Calculations on wolframite NiWO4 (transition: Néel) with HSE06 fit to orders yield a mean-field Néel temperature T_N from HSE06 energy mapping of 43 K, a Weiss temperature θ from exchange constants fitted to HSE06 spin-configuration energies of -18 K, a magnon band width W_mag (HSE06 fit to spin configurations) of 16 meV and a spin-wave velocity v_sw from exchange constants fitted to magnetic orders in HSE06 of 6.1 km s⁻¹. Measurements on NiWO4 (P2/c) find a Curie-Weiss temperature of -85 K (along b, by magnetic susceptibility, on a single crystal).
Calculations on Ru2NiSn (P4/mmm) with HISS yield a calculated energy band gap of 0.0 eV.